Computed values

melt-quenched amorphous germanium-silicon-sulfur (25 at.% Ge, 39 at.% Si and 36 at.% S)
functional: r²SCAN+rVV10
remark: a learned potential made the glass
harmonic c$_{V}$ at 500 K: 0.577 J/(g K)
harmonic c$_{V}$ at 600 K: 0.588 J/(g K)

Au6Ga2Al [C2/m]
functional: DFT-r2SCAN
Fermi-level density of states: 0.31 per eV per atom

orthorhombic SrV$_{2}$O$_{6}$(010) surface [Pnma], top layer SrV$_{2}$O$_{6}$, then SrV$_{2}$O$_{6}$, from the bulk band edges
functional: DFT-r2SCAN
surface electron affinity χ: 4.09 eV

hexagonal YScVFe$_{3}$ [P6$_{3}$mc]
functional: DFT-r2SCAN
net magnetization: 0.42 μB/atom

Lu2O3 [R-3c]
functional: HISS
computed E$_{g}$^dir: 6.703 eV
experimental value: Lu2O3 (Ia-3): band gap = 5.5 eV (optical edge)

VW [Pm-3m], (110) surface
functional: DFT-r2SCAN
surface formation energy: 3.14 J/m^2

thiospinel CuTi$_{2}$S$_{4}$ [Fd-3m]
functional: r²SCAN + spin-orbit coupling
orbital moment per Ti atom (M ∥ a): -0.004 μ_B

Cs3MnH5 [I4/mcm]
functional: DFT-r2SCAN
CBM effective mass: 5.90 m₀

trigonal Mn$_{3}$Cr$_{2}$Te$_{8}$ [P-3m1]
functional: r²SCAN+rVV10
Mn 3d PDOS at E$_{F}$ (states/eV/Mn atom): 0.19
Cr 3d PDOS at E$_{F}$ (states/eV/Cr atom): 0.31
Te 5s PDOS at E$_{F}$ (states/eV/Te atom): 0.011
Te 5p PDOS at E$_{F}$ (states/eV/Te atom): 0.44

tetragonal Sc$_{2}$In$_{3}$Al$_{2}$N$_{7}$ [I4mm], using the Sc$_{2}$In$_{3}$Ga$_{2}$N$_{7}$ cell parameters
functional: GW (G₀W₀@r²SCAN)
computed E$_{g}$^dir: 1.747 eV

orthorhombic C$_{6}$H$_{8}$BKN$_{4}$ [Cmc2$_{1}$]
functional: r²SCAN+rVV10
mean atoms-in-molecules (AIM) charge on K: 0.86 e
mean atoms-in-molecules (AIM) charge on B: 2.08 e
mean atoms-in-molecules (AIM) charge on C: 0.26 e
mean atoms-in-molecules (AIM) charge on N: -0.93 e
mean atoms-in-molecules (AIM) charge on H: -0.10 e

Pd2VSe6 [P-3m1], double counting: fixed, bands: r2scan, kelvin: 600
functional: r²SCAN+DMFT at 600 K with a fixed double counting
magnetic-ion character at the poorer band edge in DMFT, set to 0 if gapless or if a wide band determines the gap: 0.00 %